DFT results

[vdW-DF3-opt2] CoF2 (space group P42/mnm): Co spin moment = 2.51 Bohr magnetons; vs expt.: ordered moment 2.57 μB (rutile, powder, for Co, neutron diffraction)